Computed values

Compound, Symmetry, observed, Theory, Result
Cu2WSe4, I-42m, -, DFT (r2SCAN), conduction-band density of states effective mass 3.63 mₑ; electron effective mass in the lightest direction 1.53 mₑ; maximum directional electron effective mass 8.91 mₑ; CB to CB+1 separation ΔE at the CBM k-point 0.48 eV; hole density-of-states effective mass 2.71 mₑ; effective hole mass mh* along the direction of smallest mass 0.61 mₑ
Ga2AsSeCl, Pmn2_1, -, DFT (r2SCAN), conduction-band density of states effective mass 0.23 mₑ; electron effective mass in the lightest direction 0.15 mₑ; maximum directional electron effective mass 0.36 mₑ; CB to CB+1 separation ΔE at the CBM k-point 0.68 eV; hole density-of-states effective mass 1.01 mₑ; effective hole mass mh* along the direction of smallest mass 0.13 mₑ
mercury hafnium chloride HgHfCl4, C2/c, -, DFT (r2SCAN), conduction-band density of states effective mass 5.49 mₑ; smallest principal electron effective mass from r2SCAN 2.30 mₑ; maximum directional electron effective mass 7.10 mₑ; CB to CB+1 separation ΔE at the CBM k-point 0.00 eV; hole density-of-states effective mass 4.33 mₑ; effective hole mass mh* along the direction of smallest mass 0.48 mₑ
In4N2S3, C2/m, -, r2SCAN+rVV10, conduction-band density of states effective mass 0.12 mₑ; electron effective mass in the lightest direction 0.12 mₑ; maximum directional electron effective mass 0.14 mₑ; CB to CB+1 separation ΔE at the CBM k-point 2.21 eV; hole density-of-states effective mass 3.84 mₑ; effective hole mass mh* along the direction of smallest mass 0.46 mₑ
tetragonal LaFeAsO, -, -, DFT (r2SCAN), conduction-band density of states effective mass 1.12 mₑ; electron effective mass in the lightest direction 0.64 mₑ; maximum directional electron effective mass 3.44 mₑ; CB to CB+1 separation ΔE at the CBM k-point 0.51 eV; hole density-of-states effective mass 1.82 mₑ; effective hole mass mh* along the direction of smallest mass 0.54 mₑ
ideal beta-cristobalite SiO2, -, "SiO2 (amorphous): electron mass = 0.5 m_e (film, tunnelling effective mass, thermally grown thin oxide, Fowler-Nordheim tunnelling)", DFT (r2SCAN), conduction-band density of states effective mass 0.61 mₑ; electron effective mass in the lightest direction 0.61 mₑ; maximum directional electron effective mass 0.61 mₑ; CB to CB+1 separation ΔE at the CBM k-point 3.66 eV; hole density-of-states effective mass 11.08 mₑ; effective hole mass mh* along the direction of smallest mass 1.79 mₑ
HgCdI4, P-4m2, -, DFT (r2SCAN), conduction-band density of states effective mass 0.28 mₑ; electron effective mass in the lightest direction 0.28 mₑ; maximum directional electron effective mass 0.35 mₑ; CB to CB+1 separation ΔE at the CBM k-point 1.49 eV; hole density-of-states effective mass 2.49 mₑ; effective hole mass mh* along the direction of smallest mass 1.15 mₑ
chalcopyrite-type ZnGeP2, -, "hole mass = 0.5 m_e (260 to 430 K, transport)", r2SCAN+rVV10, conduction-band density of states effective mass 1.08 mₑ; electron effective mass in the lightest direction 0.31 mₑ; maximum directional electron effective mass 0.47 mₑ; CB to CB+1 separation ΔE at the CBM k-point 0.38 eV; hole density-of-states effective mass 0.52 mₑ; effective hole mass mh* along the direction of smallest mass 0.36 mₑ
copper tin tantalum sulfide CuSnTaS5, P2_1/m, -, r2SCAN+rVV10, conduction-band density of states effective mass 1.18 mₑ; electron effective mass in the lightest direction 0.22 mₑ; CB to CB+1 separation ΔE at the CBM k-point 0.09 eV; hole density-of-states effective mass 2.84 mₑ; effective hole mass mh* along the direction of smallest mass 0.47 mₑ; vertical energy spacing from the valence band edge to the next band below 0.26 eV
Rb-Ag-Sn compound Rb3AgSn4, Pmmn, -, r2SCAN+rVV10, conduction-band density of states effective mass 0.75 mₑ; electron effective mass in the lightest direction 0.35 mₑ; maximum directional electron effective mass 0.87 mₑ; CB to CB+1 separation ΔE at the CBM k-point 0.00 eV; hole density-of-states effective mass 1.49 mₑ; effective hole mass mh* along the direction of smallest mass 0.23 mₑ
tetradymite-type Sb2Te2Se, -, -, r2SCAN+rVV10, conduction-band density of states effective mass 0.104 mₑ; electron effective mass in the lightest direction 0.116 mₑ; maximum directional electron effective mass 0.132 mₑ; CB to CB+1 separation ΔE at the CBM k-point 0.45 eV; hole density-of-states effective mass 0.11 mₑ; effective hole mass mh* along the direction of smallest mass 0.12 mₑ
Cs2AsP2, Fmmm, -, DFT (r2SCAN), conduction-band density of states effective mass 1.285 mₑ; electron effective mass in the lightest direction 0.76 mₑ; maximum directional electron effective mass 2.03 mₑ; CB to CB+1 separation ΔE at the CBM k-point 0.49 eV; hole density-of-states effective mass 0.981 mₑ; effective hole mass mh* along the direction of smallest mass 0.562 mₑ
ZnTe, P6422, "ZnTe (F-43m): hole mass = 0.68 m_e; ZnTe (phase not stated): electron mass = 0.122 m_e (3.5 K, cyclotron resonance)", r2SCAN+rVV10, conduction-band density of states effective mass 0.26 mₑ; electron effective mass in the lightest direction 0.12 mₑ; maximum directional electron effective mass 0.26 mₑ; CB to CB+1 separation ΔE at the CBM k-point 1.83 eV; hole density-of-states effective mass 1.38 mₑ; effective hole mass mh* along the direction of smallest mass 0.12 mₑ
Tl3SbS3, R3m, "electron mass = 0.12 m_e (10 K, from exciton line shapes in wavelength-modulated reflection), hole mass = 0.196 m_e (light holes, 10 K, from exciton line shapes in wavelength-modulated reflection)", r2SCAN+rVV10, conduction-band density of states effective mass 1.96 mₑ; electron effective mass in the lightest direction 0.44 mₑ; maximum directional electron effective mass 0.55 mₑ; CB to CB+1 separation ΔE at the CBM k-point 0.79 eV; hole density-of-states effective mass 1.30 mₑ; effective hole mass mh* along the direction of smallest mass 0.44 mₑ
lutetium silver gold oxide Lu2AgAuO4, P2/m, -, DFT (r2SCAN), conduction-band density of states effective mass 0.72 mₑ; electron effective mass in the lightest direction 0.35 mₑ; maximum directional electron effective mass 1.33 mₑ; CB to CB+1 separation ΔE at the CBM k-point 1.11 eV; hole density-of-states effective mass 3.06 mₑ; effective hole mass mh* along the direction of smallest mass 0.75 mₑ
HfSeS2, P2_1/m, -, r2SCAN+D4, conduction-band density of states effective mass 1.04 mₑ; minimum CB to CB+1 separation ΔE_min around the CBM 0.19 eV; electron effective mass in the lightest direction 0.13 mₑ; maximum directional electron effective mass 5.42 mₑ; CB to CB+1 separation ΔE at the CBM k-point 0.25 eV; hole density-of-states effective mass 1.58 mₑ
ordered Ge0.5Si0.5, P6_3mc, -, r2SCAN+rVV10, conduction-band density of states effective mass 1.97 mₑ; electron effective mass in the lightest direction 0.23 mₑ; maximum directional electron effective mass 0.68 mₑ; CB to CB+1 separation ΔE at the CBM k-point 0.32 eV; hole density-of-states effective mass 0.65 mₑ; effective hole mass mh* along the direction of smallest mass 0.36 mₑ
sodium manganese phosphide NaMnP, P4/nmm, -, r2SCAN+rVV10, conduction-band density of states effective mass 3.12 mₑ; electron effective mass in the lightest direction 1.38 mₑ; maximum directional electron effective mass 1.92 mₑ; CB to CB+1 separation ΔE at the CBM k-point 0.00 eV; hole density-of-states effective mass 2.81 mₑ; effective hole mass mh* along the direction of smallest mass 0.52 mₑ
BaSb2O4, P21/m, -, DFT (r2SCAN), conduction-band density of states effective mass 1.77 mₑ; electron effective mass in the lightest direction 0.79 mₑ; maximum directional electron effective mass 6.22 mₑ; CB to CB+1 separation ΔE at the CBM k-point 0.46 eV; hole density-of-states effective mass 6.20 mₑ; effective hole mass mh* along the direction of smallest mass 0.62 mₑ
barium thorium tin oxide Ba2ThSnO6, R-3, -, DFT (r2SCAN), conduction-band density of states effective mass 0.56 mₑ; electron effective mass in the lightest direction 0.58 mₑ; maximum directional electron effective mass 0.58 mₑ; CB to CB+1 separation ΔE at the CBM k-point 0.48 eV; hole density-of-states effective mass 8.28 mₑ; effective hole mass mh* along the direction of smallest mass 1.50 mₑ
zinc gallium selenide ZnGa5Se6, P-3m1, -, r2SCAN+D4, conduction-band density of states effective mass 0.16 mₑ; minimum CB to CB+1 separation ΔE_min around the CBM 0.09 eV; electron effective mass in the lightest direction 0.14 mₑ; maximum directional electron effective mass 0.30 mₑ; CB to CB+1 separation ΔE at the CBM k-point 0.26 eV; hole density-of-states effective mass 0.88 mₑ
InSnSbO6, P312, -, DFT (r2SCAN), conduction-band density of states effective mass 0.22 mₑ; electron effective mass in the lightest direction 0.22 mₑ; maximum directional electron effective mass 0.24 mₑ; CB to CB+1 separation ΔE at the CBM k-point 5.00 eV; hole density-of-states effective mass 13.32 mₑ; effective hole mass mh* along the direction of smallest mass 1.51 mₑ
Ruddlesden–Popper Li2SrTa2O7, I4/mmm, -, DFT (r2SCAN), conduction-band density of states effective mass 1.18 mₑ; electron effective mass in the lightest direction 0.31 mₑ; CB to CB+1 separation ΔE at the CBM k-point 0.12 eV; hole density-of-states effective mass 3.59 mₑ; effective hole mass mh* along the direction of smallest mass 2.18 mₑ; hole effective mass in the heaviest direction 3.88 mₑ
SrCa2MgSi2, Pmc21, -, r2SCAN+rVV10, conduction-band density of states effective mass 1.16 mₑ; electron effective mass in the lightest direction 0.36 mₑ; maximum directional electron effective mass 1.14 mₑ; CB to CB+1 separation ΔE at the CBM k-point 0.57 eV; hole density-of-states effective mass 0.70 mₑ; effective hole mass mh* along the direction of smallest mass 0.20 mₑ